Computed values

Task: estimate the r2SCAN meta-GGA result for orthorhombic Y<sub>2</sub>TiO<sub>5</sub>.
Answer: computed band-gap energy 3.86 eV

Q: What does DFT (PBEsol) give for cubic Li<sub>2</sub>PtIn intermetallic (space group No. 216)?
A: The bulk modulus B<sub>0</sub> is 82 GPa.

Task: estimate the SCAN result for tetragonal ordered Cd<sub>0.5</sub>Zn<sub>0.5</sub>S (space group No. 115) (+2.4% (001) biaxial strain).
Answer: strain energy E<sub>s</sub> 5.101 meV/atom and average in-plane stress (σ<sub>xx</sub> + σ<sub>yy</sub>)/2 (tensile > 0) 1.547 GPa

Q: What does r²SCAN+rVV10 give for rhombohedral potassium nickel aluminum oxide (KNi<sub>2</sub>AlO<sub>6</sub>) (space group No. 148)?
A: The volume is 12.8 Å^3/atom.

Task: estimate the r²SCAN+rVV10 result for Mg2SnSb2 (space group P-3m1).
Answer: net magnetization 0.00 μB per atom

Q: What does DFT (PBE) give for B2 PdCu (-2.4% (001) biaxial strain)?
A: The out-of-plane (c-axis) ρλ product is 10.33 10⁻¹⁶ Ω m², the strain energy E<sub>s</sub> is 3.459 meV/atom and the average in-plane stress (σ<sub>xx</sub> + σ<sub>yy</sub>)/2 (tensile > 0) is -1.265 GPa.

Task: estimate the r2SCAN meta-GGA result for tetragonal ZnPd(CN)<sub>4</sub> (space group No. 132) (remark: without LO-TO splitting).
Answer: top zone-centre optical mode 2287 cm-1

Q: What does r²SCAN+D4 give for C2H5SBr (space group P21)?
A: The ρ<sub>calc</sub> is 2.08 g/cc and the energy relative to competing phases is 69 meV/atom.

Q: What does r2SCAN meta-GGA give for hexagonal lutetium germanide (Lu<sub>5</sub>Ge<sub>3</sub>) (space group No. 193)?
A: The Fermi velocity (RMS average) is 2.82 10⁵ m/s.

Q: What does an independent-particle absorption spectrum (r²SCAN+rVV10, shifted to HSE06's gap) give for orthorhombic strontium mercury arsenide (Sr<sub>2</sub>HgAs<sub>2</sub>) (space group No. 36)?
A: The E(α = 1 μm⁻¹) is 0.91 eV, the independent-particle electronic dielectric constant is 10.75, the polarization anisotropy of the absorption onset is 0.20 eV, the birefringence (λ = 1310 nm) is 0.411, the index of refraction at 1310 nm is 3.55 and the computed absorption onset relative to the band gap is 0.21 eV.

Task: estimate the HSE06 hybrid DFT result for zircon-type HoVO<sub>4</sub> (remark: 4f levels left out).
Answer: computed direct band gap 4.48 eV
When it is measured, the band gap is 3.79 eV (optical absorption).

Task: estimate the DFT (PBEsol) result for monoclinic ordered Sn<sub>0.75</sub>Ge<sub>0.25</sub>O<sub>2</sub> (space group No. 3) (remark: doubtful).
Answer: mean clamped-ion dielectric constant 4.809 and long-wavelength index of refraction (isotropic average) 2.193

Q: What does r2SCAN meta-GGA give for CrFeGe2 (space group P21)?
A: The ρ<sub>calc</sub> is 7.81 g/cc, the energy relative to competing phases is 93 meV/atom, the cohesive energy (E<sub>coh</sub>) is 3.91 eV atom⁻¹ and the DOS at the Fermi level is 0.27 per eV per atom.

Q: What does r2SCAN meta-GGA give for delta′-SrSiO<sub>3</sub> (space group No. 14)?
A: The volume is 13.7 Å^3/atom.
As measured, SrSiO3 (C2/c) has a volume of 14.92 Å³/atom (293 K, diffraction).

Task: estimate the DFT (PBE) result for tetragonal yttrium copper arsenide (YCuAs<sub>2</sub>) (space group No. 129).
Answer: net magnetization 0.00 μB per atom

Task: estimate the rSCAN result for cubic TiH<sub>2</sub> (remark: doubtful: it includes the strain energy of another functional's geometry).
Answer: E<sub>f</sub> -0.57 eV atom⁻¹
In the lab, TiH2 (Fm-3m) shows a formation enthalpy of -144.4 kJ/mol, or -0.4987 eV/atom (powder, experimental value quoted from a compilation).